[Boltzmann equation in r2SCAN] CaZnGaSi5As2 in P-3m1, temperature: 300: Tr(κL)/3 at 300 K from DFT (r2SCAN) and the Boltzmann transport equation = 12.17 W m-1 K-1, κ_lat along the lowest-conductivity axis (T = 300 K, r²SCAN) = 3.02 W m-1 K-1, r2SCAN anisotropy ratio (max/min) of the lattice thermal conductivity κL at 300 K = 5.5, mean fractional phonon linewidth ⟨Γ/ω⟩ at T = 300 K from r²SCAN = 0.9 %, off-diagonal fraction κOD/κL at 300 K (BTE, r2SCAN) = 3.03 %
[Boltzmann equation in r2SCAN+rVV10] PbSnS2 in P21/m, temperature: 300: Tr(κL)/3 at 300 K from DFT (r2SCAN) and the Boltzmann transport equation = 1.27 W m-1 K-1, worst-direction phonon thermal conductivity kph at 300 K (Boltzmann transport, r2SCAN) = 0.80 W m-1 K-1, max-to-min anisotropy ratio of the phonon thermal conductivity at 300 K from r²SCAN BTE calculations = 2.47, mean relative spectral width of the phonon modes at 300 K from Boltzmann transport theory at the r²SCAN level = 3.52 %, off-diagonal fraction κOD/κL at 300 K (BTE, r2SCAN) = 15.33 % [lab value: PbSnS2 (alloy, Pnma): thermal conductivity 0.4 W/(m K) (95% dense, 295 K, laser flash)]
[Boltzmann equation in r2SCAN] spinel MgRh₂O₄ in Fd3̄m, temperature: 300: Tr(κL)/3 at 300 K from DFT (r2SCAN) and the Boltzmann transport equation = 55.81 W m-1 K-1, worst-direction phonon thermal conductivity kph at 300 K (Boltzmann transport, r2SCAN) = 55.81 W m-1 K-1, max-to-min anisotropy ratio of the phonon thermal conductivity at 300 K from r²SCAN BTE calculations = 1.00, mean relative spectral width of the phonon modes at 300 K from Boltzmann transport theory at the r²SCAN level = 0.46 %, off-diagonal fraction κOD/κL at 300 K (BTE, r2SCAN) = 0.69 %
[Boltzmann equation in r2SCAN] trigonal Al₂Ta₆O₁₁ in P3̄m1, temperature: 300: Tr(κL)/3 at 300 K from DFT (r2SCAN) and the Boltzmann transport equation = 24.74 W m-1 K-1, worst-direction phonon thermal conductivity kph at 300 K (Boltzmann transport, r2SCAN) = 17.90 W m-1 K-1, max-to-min anisotropy ratio of the phonon thermal conductivity at 300 K from r²SCAN BTE calculations = 1.57, mean relative spectral width of the phonon modes at 300 K from Boltzmann transport theory at the r²SCAN level = 0.82 %, off-diagonal fraction κOD/κL at 300 K (BTE, r2SCAN) = 0.86 %
[Boltzmann equation in r2SCAN+rVV10] cinnabar (HgS), temperature: 300: Tr(κL)/3 at 300 K from DFT (r2SCAN) and the Boltzmann transport equation = 1.15 W m-1 K-1, worst-direction phonon thermal conductivity kph at 300 K (Boltzmann transport, r2SCAN) = 0.97 W m-1 K-1, max-to-min anisotropy ratio of the phonon thermal conductivity at 300 K from r²SCAN BTE calculations = 1.54, mean relative spectral width of the phonon modes at 300 K from Boltzmann transport theory at the r²SCAN level = 3.40 %, off-diagonal fraction κOD/κL at 300 K (BTE, r2SCAN) = 9.00 %
[Boltzmann equation in r2SCAN] tetragonal CuHg₂InS₄ in I4̄, temperature: 300 (remark: without scattering by electrons): Tr(κL)/3 at 300 K from DFT (r2SCAN) and the Boltzmann transport equation = 1.03 W m-1 K-1, κ_lat along the lowest-conductivity axis (T = 300 K, r²SCAN) = 0.98 W m-1 K-1, max-to-min anisotropy ratio of the phonon thermal conductivity at 300 K from r²SCAN BTE calculations = 1.12
[Boltzmann equation in r2SCAN] Be2SiO4 in R-3, temperature: 300: Tr(κL)/3 at 300 K from DFT (r2SCAN) and the Boltzmann transport equation = 63.29 W m-1 K-1, worst-direction phonon thermal conductivity kph at 300 K (Boltzmann transport, r2SCAN) = 52.35 W m-1 K-1, max-to-min anisotropy ratio of the phonon thermal conductivity at 300 K from r²SCAN BTE calculations = 1.63, mean relative spectral width of the phonon modes at 300 K from Boltzmann transport theory at the r²SCAN level = 0.30 %, off-diagonal fraction κOD/κL at 300 K (BTE, r2SCAN) = 1.00 %
[Boltzmann equation in r2SCAN+rVV10] trigonal PoSe₂ in P3̄m1, temperature: 300: Tr(κL)/3 at 300 K from DFT (r2SCAN) and the Boltzmann transport equation = 4.71 W m-1 K-1, worst-direction phonon thermal conductivity kph at 300 K (Boltzmann transport, r2SCAN) = 1.53 W m-1 K-1, max-to-min anisotropy ratio of the phonon thermal conductivity at 300 K from r²SCAN BTE calculations = 4.13, mean relative spectral width of the phonon modes at 300 K from Boltzmann transport theory at the r²SCAN level = 2.34 %, off-diagonal fraction κOD/κL at 300 K (BTE, r2SCAN) = 1.61 %
[Boltzmann equation in r2SCAN] orthorhombic AgZnGaS₃ in C222₁, temperature: 300: Tr(κL)/3 at 300 K from DFT (r2SCAN) and the Boltzmann transport equation = 2.50 W m-1 K-1, worst-direction phonon thermal conductivity kph at 300 K (Boltzmann transport, r2SCAN) = 2.15 W m-1 K-1, max-to-min anisotropy ratio of the phonon thermal conductivity at 300 K from r²SCAN BTE calculations = 1.26, mean relative spectral width of the phonon modes at 300 K from Boltzmann transport theory at the r²SCAN level = 2.11 %, off-diagonal fraction κOD/κL at 300 K (BTE, r2SCAN) = 5.73 %
[Boltzmann equation in r2SCAN] ZnInAsSe in Pmn21, temperature: 300: Tr(κL)/3 at 300 K from DFT (r2SCAN) and the Boltzmann transport equation = 9.87 W m-1 K-1, worst-direction phonon thermal conductivity kph at 300 K (Boltzmann transport, r2SCAN) = 9.25 W m-1 K-1, max-to-min anisotropy ratio of the phonon thermal conductivity at 300 K from r²SCAN BTE calculations = 1.12, mean relative spectral width of the phonon modes at 300 K from Boltzmann transport theory at the r²SCAN level = 1.23 %, off-diagonal fraction κOD/κL at 300 K (BTE, r2SCAN) = 0.99 %
[Boltzmann equation in r2SCAN+rVV10] orthorhombic CdGaSbTe in Pmn2₁, temperature: 300: Tr(κL)/3 at 300 K from DFT (r2SCAN) and the Boltzmann transport equation = 5.43 W m-1 K-1, worst-direction phonon thermal conductivity kph at 300 K (Boltzmann transport, r2SCAN) = 4.31 W m-1 K-1, max-to-min anisotropy ratio of the phonon thermal conductivity at 300 K from r²SCAN BTE calculations = 1.58, mean relative spectral width of the phonon modes at 300 K from Boltzmann transport theory at the r²SCAN level = 1.29 %, off-diagonal fraction κOD/κL at 300 K (BTE, r2SCAN) = 1.10 %
[Boltzmann equation in r2SCAN+rVV10] I-Cu₂WSe₄, temperature: 300: Tr(κL)/3 at 300 K from DFT (r2SCAN) and the Boltzmann transport equation = 4.62 W m-1 K-1, worst-direction phonon thermal conductivity kph at 300 K (Boltzmann transport, r2SCAN) = 1.37 W m-1 K-1, max-to-min anisotropy ratio of the phonon thermal conductivity at 300 K from r²SCAN BTE calculations = 4.56, mean relative spectral width of the phonon modes at 300 K from Boltzmann transport theory at the r²SCAN level = 1.09 %, off-diagonal fraction κOD/κL at 300 K (BTE, r2SCAN) = 1.31 %
[Boltzmann equation in r2SCAN] tetragonal ThTiO₄ in I4₁/a, temperature: 300: Tr(κL)/3 at 300 K from DFT (r2SCAN) and the Boltzmann transport equation = 5.35 W m-1 K-1, κ_lat along the lowest-conductivity axis (T = 300 K, r²SCAN) = 5.31 W m-1 K-1, max-to-min anisotropy ratio of the phonon thermal conductivity at 300 K from r²SCAN BTE calculations = 1.02, mean relative spectral width of the phonon modes at 300 K from Boltzmann transport theory at the r²SCAN level = 2.18 %, off-diagonal fraction κOD/κL at 300 K (BTE, r2SCAN) = 7.24 %
[Boltzmann equation in r2SCAN+rVV10] rhombohedral SrPb₂SnTe₄ in R3̄m, temperature: 300: Tr(κL)/3 at 300 K from DFT (r2SCAN) and the Boltzmann transport equation = 0.88 W m-1 K-1, worst-direction phonon thermal conductivity kph at 300 K (Boltzmann transport, r2SCAN) = 0.81 W m-1 K-1, max-to-min anisotropy ratio of the phonon thermal conductivity at 300 K from r²SCAN BTE calculations = 1.13, mean relative spectral width of the phonon modes at 300 K from Boltzmann transport theory at the r²SCAN level = 5.69 %, off-diagonal fraction κOD/κL at 300 K (BTE, r2SCAN) = 30.31 %
[Boltzmann equation in r2SCAN+rVV10] tetragonal Zn₂SnSiAs₄ in I4̄2m, temperature: 300: Tr(κL)/3 at 300 K from DFT (r2SCAN) and the Boltzmann transport equation = 17.57 W m-1 K-1, worst-direction phonon thermal conductivity kph at 300 K (Boltzmann transport, r2SCAN) = 15.37 W m-1 K-1, max-to-min anisotropy ratio of the phonon thermal conductivity at 300 K from r²SCAN BTE calculations = 1.21, mean relative spectral width of the phonon modes at 300 K from Boltzmann transport theory at the r²SCAN level = 0.64 %, off-diagonal fraction κOD/κL at 300 K (BTE, r2SCAN) = 0.64 %